TaMnFeAl intermetallic (No. 216) by r²SCAN => electrons per atom (filled shells, Ta 5d) 4.2, band centre from the Fermi level (filled shells, Ta 5d) -2.65 eV, electrons per atom (filled shells, Mn 3d) 5.7, band centre from the Fermi level (filled shells, Mn 3d) -2.99 eV, electrons per atom (filled shells, Fe 3d) 6.8, band centre from the Fermi level (filled shells, Fe 3d) -2.66 eV
Tl3V2CrO6 (C2/m) by PBE+U => volume 15.6 Å³ per atom
Tl3Hg2ZnF9 (P-3m1) by r²SCAN => distance to the next valence band 0.00 eV
Sn (101)/RuAl (110) interface, coincidence cell 2 by r2SCAN+rVV10 => work of separation 2.74 J/m², shortest distance across 2.62 Å, contact potential -0.342 eV
Ca3CrN3 (calcium chromium nitride) (No. 63) by r²SCAN => net moment 0.00 μB per atom
C20H34N2NiO4P2S4 (P-1) by HSE06 => calculated band gap 3.56 eV
Nb7Ru6B8 (niobium ruthenium boride) (No. 175) by r²SCAN => rms displacement at 298 K (Nb, c) 0.047 Å, rms displacement at 298 K (Nb, perpendicular to c) 0.049 Å, rms displacement at 298 K (Ru, c) 0.058 Å, rms displacement at 298 K (Ru, perpendicular to c) 0.048 Å, rms displacement at 298 K (B, c) 0.061 Å, rms displacement at 298 K (B, perpendicular to c) 0.067 Å
CdSiP2 (I-42d) by optB86b-vdW => lattice constant a 5.689 Å, lattice constant c 10.527 Å [expt.: a = 5.678 Å]
NaBaAgSnSe4 (No. 82) by SevenNet-0 (machine-learned potential) => elastic constant C44 8.09 GPa, Poisson's ratio (Hill average) 0.395, longitudinal speed of sound in a polycrystal 2.680 km/s, transverse speed of sound in a polycrystal 1.116 km/s, elastic Debye temperature 121.0 K
tetragonal CsAuCl3 perovskite by HSE06 with spin–orbit coupling => undoped Seebeck coefficient (a, 600 K) -92 μV/K, undoped Seebeck coefficient (a, 900 K) -69 μV/K, undoped Seebeck coefficient (c, 600 K) 958 μV/K, undoped Seebeck coefficient (c, 900 K) 694 μV/K
Cu2ZnI4 (P-42m) by AM05 => lowest optical phonon at the zone centre (negative if imaginary) 48.88 cm⁻¹
amorphous Sn57Al35Zn8 oxide by r2SCAN+rVV10 (remark: a learned potential made the glass) => Cahill-Pohl minimum thermal conductivity at 300 K 1.1 W/(m K), Cahill-Pohl minimum thermal conductivity at high temperature 1.3 W/(m K), longitudinal speed of sound 6.03 km/s, transverse speed of sound 3.21 km/s
ordered Ga0.8Al0.2Sb (No. 160), Ga monovacancy, site 3a at 0 0 0 by r2SCAN+rVV10 with HSE06 band edges (remark: further charges may be stable) => transition level above valence band (-2/-3) 0.71 eV, transition level below conduction band (-2/-3) 0.25 eV
PdIn2SnBi intermetallic (No. 156) by HSE06 => density of states within about 0.2 eV of the Fermi level 0.423 states/eV per atom
C13H5Cl4N2S (No. 2) by r2SCAN+rVV10 shifted to the HSE06 gap => direct absorption at 589 nm 0.021 per μm
ZnMnSiO5 (No. 2) by r2SCAN+U => mean electron mass 6.20 electron masses
cubic ZrOS, O monovacancy by r2SCAN with HSE06 band edges (remark: further charges may be stable) => emission width at 300 K (electron capture at charge +2) 0.41 eV
NiO2 (nickel oxide) (No. 186) by r2SCAN+U+rVV10 and r2SCAN+U => largest longitudinal e 0.08 C/m², largest longitudinal d 3.0 pC/N, largest shear d 7.7 pC/N, size of hydrostatic d 0.0 pC/N, largest longitudinal g 28.9 mV m/N, largest thickness coupling k2 0.0 %
CaMgAl4 intermetallic (No. 216) by r²SCAN => shear modulus 25.8 GPa, Young's modulus 68.0 GPa, Poisson ratio 0.32, density 2.39 g/cm³, hydrostatic bulk modulus 63.3 GPa, universal anisotropy index 0.06
ordered Sc0.75Ga0.25N (No. 65) by r²SCAN => energy of formation -1.63 eV per atom
C30H10Eu4O26 (No. 2) by r2SCAN+rVV10 => mean Bader charge (Eu) 2.22 e, mean Bader charge (H) 0.33 e, mean Bader charge (C) 0.69 e, mean Bader charge (O) -1.26 e
Cu (No. 225) by GFN1-xTB (tight binding) => volume 14.0 Å³ per atom [expt.: volume 11.49 Å³/atom (180 K, diffraction)]
Hf3Pd on amorphous ZrO2 by r²SCAN (remark: a learned potential made the glass) => work function of the parted electrode 3.613 eV, unrelaxed work of separation 4.156 J/m²
MnPdGa2 (P4/mmm) by r²SCAN => energy of formation -0.38 eV per atom
AgTi(SO4)2 (No. 12) by r2SCAN+U => largest spin moment within a sphere 0.73 μB
HgZn3S3Se (R3m), (11-20) surface, 3.9 Å film by PBEsol => surface electron affinity 3.74 eV
ScTaO4 (scandium tantalum oxide) (No. 30), (010)-oriented surface, O termination above O and ScTa, from the bulk band edges by r²SCAN => surface electron affinity 4.79 eV
MgVSiO5 (Cc) by r2SCAN+U => electron density of states mass 2.4 m_e, effective density of conduction states at 300 K 9.5e+19 per cm³, distance to the next conduction band of its spin 0.06 eV, distance to the conduction bottom of the other spin 0.79 eV, hole mass 4.6 m_e, hole density of states mass 4.4 m_e
HfRh4Zn2Sn intermetallic (No. 123) by r²SCAN => shear modulus 69.2 GPa, Young's modulus 186 GPa, Poisson ratio 0.34, density 11.6 g/cm³, hydrostatic bulk modulus 196 GPa, universal anisotropy index 1.6
TlCl3 (R-3c) by r2SCAN+rVV10 => bulk modulus 31 GPa
NbNi3Zn2 intermetallic (No. 123) by r²SCAN => unscreened plasma energy of free electrons 5.08 eV, least unscreened plasma energy over polarisations 4.73 eV, lowest plasmon 14.12 eV, plasmonic quality −ε1/ε2 at 633 nm 0.44, sunlight absorbed by an opaque piece 37 %, daylight through a 10 nm film 26 %
Ti2V intermetallic (No. 65) by r²SCAN => elastic constant (C44) 62.7 GPa, elastic constant (C55) 34.5 GPa, elastic constant (C66) 32.8 GPa